weberite-type La₃TaO₇ | an estimate of Ce³⁺'s light (PBEsol ΔSCF and a learned potential's force constants) | estimated Stokes shift of Ce³⁺ 0.57 eV | estimated width of each of Ce³⁺'s two emission bands at 300 K 318 meV